Computed values

[GW (G0W0@LDA)] B3 BeS, uniaxial [110] strain of -0.5%: theoretical band gap = 4.58 eV [lab value: unstrained BeS (F-43m): band gap = 5.5 eV]
[PBE] θ-Al₂O₃ (space group C2/m), (100) surface, 5.8 Å thick film: theoretical band gap = 4.20 eV [lab value: bulk Al2O3 (θ, C2/m): band gap = 7.4 eV]
[r2SCAN+rVV10] MoK₃OHS₄ (space group Pmn2₁): theoretical band gap = 2.11 eV
[HSE06@PBE] ordered Ge₀.₄Si₀.₆ (space group C2/m), -1% equibiaxial strain in (001): theoretical band gap = 0.93 eV
[GW (G0W0@r2SCAN)] cubic TaYBa₂O₆, start: r²SCAN: theoretical band gap = 5.49 eV [lab value: band gap = 4.6 eV (powder, diffuse reflectance)]
[r2SCAN] TiKCs₂F₆ (space group I4/mmm): theoretical band gap = 0.92 eV
[HSE06@PBE] Na4ICl3 (space group Pm-3m): theoretical band gap = 5.65 eV
[DD-r2SCANH with spin-orbit coupling] PbTh2O4F2 (space group P-3m1): theoretical band gap = 6.05 eV
[GW (G0W0@PBEsol)] Hf₂PbBaO₆ (space group P4/mmm), pressurized to 5 GPa: theoretical band gap = 4.17 eV
[HSE06] MoHfAs₄ (space group Cm): theoretical band gap = 0.00 eV
[HSE06] Sn₃Sr₁₄As₁₂ (space group R3): theoretical band gap = 1.49 eV
[PBE] Ba3SnTi2O9 (space group Amm2): theoretical band gap = 2.27 eV
[r2SCAN] Be₂Ru (space group P-62m): theoretical band gap = 0.00 eV [lab value: Be2Ru (phase not stated): band gap = 0 eV (a metal, no gap)]
[HSE06] beta-GaSe (space group P63/mmc): theoretical band gap = 1.88 eV [lab value: band gap = 2.01 eV (295 K, photoluminescence peak)]
[HSE06+D3] (PCl3)(BrCl) (space group Cm): theoretical band gap = 3.74 eV
[r2SCAN] LuMo2Ga4 (space group I4/mmm): theoretical band gap = 0.00 eV